monoclinic AlLaN2 (space group C2/c, #15) was studied in DFT-r2SCAN, where its V/N equals 15.8 Å³ per atom.

Within DFT-PBE, tetragonal CrLa2BaTe5 (space group I4/mcm, #140) is found to have a net spin moment of 0.00 Bohr magnetons per atom.

O3-RhNaO2 (space group R-3m, #166) (+2% equibiaxial strain in (0001)) was studied in DFT-PBE, where its V/N equals 11.4 Å³ per atom. Experiment gives unstrained RhNaO2 (R-3m) a volume of 10.75 Å³/atom (diffraction).

Within PBEsol+DMFT at 600 K, Ruddlesden-Popper FeSr2O4 (double counting: following, kelvin: 600) is found to have a magnetic-ion character at the poorer band edge in DMFT, set to 0 if gapless or if a wide band determines the gap of 0.0 %.

Within DFT-PBE, tetragonal PbTl4Se3 (space group I4/mcm, #140) is found to have a ΔHf of -0.39 eV/atom.

Within DFT-r2SCAN, orthorhombic CuC4N3 (space group Ima2, #46) is found to have a ΔHf of 0.43 eV/atom.

orthorhombic Ti3NbN4 (space group Cmmm, #65) was studied in MACE-MPA-0 (machine-learned potential) (remark: without LO-TO splitting), where its highest Γ-point phonon frequency equals 585 cm⁻¹.

Within rev-vdW-DF2, LiErS2 (space group R-3m) is found to have a mass per unit volume of 5.02 g/cm³ and an E_hull (compound itself excluded from the hull) of 25 meV per atom.

Within DFT-r2SCAN, monoclinic La3LiO2N2 (space group Cm, #8) is found to have a mass per unit volume of 5.82 g/cm³, an E_hull (compound itself excluded from the hull) of 68 meV per atom and an atomization energy per atom of 5.79 eV/atom.

Within r²SCAN+D4, monoclinic GeAsSe (space group C2/m, #12) is found to have a mass per unit volume of 4.70 g/cm³. Experimentally, GeAsSe (orthorhombic) has a density of 5.03 g/cm³ (calculated from X-ray cell).

Au2InPb3 (space group P-4m2) was studied in linear response in PBEsol, where its EPC constant λ equals 0.72.

monoclinic CuAgO2 (space group C2/m, #12) was studied in DFT-r2SCAN, where its V/N equals 12.0 Å³ per atom. Experiment gives CuAgO2 (R-3m) a volume of 12.39 Å³/atom (diffraction).

hexagonal Ta2CaB6 (space group P6/mmm, #191) was studied in DFT-PBE, where its ΔHf equals -0.60 eV/atom.

tetragonal Ni2CaB2 (space group I4/mmm, #139) was studied in DFT-r2SCAN, where its mass per unit volume equals 4.83 g/cm³, its atomization energy per atom equals 5.05 eV/atom and its N(EF) equals 0.41 per eV per atom.

Within r²SCAN+U, orthorhombic Mn4Y2Ba2O11 (space group Cmmm, #65) is found to have a theoretical bandgap of 1.45 eV.

Within DFT-r2SCAN, orthorhombic CuYS2 (space group Pnma, #62) is found to have a mass per unit volume of 4.34 g/cm³, an E_hull (compound itself excluded from the hull) of -8 meV per atom and an atomization energy per atom of 5.08 eV/atom.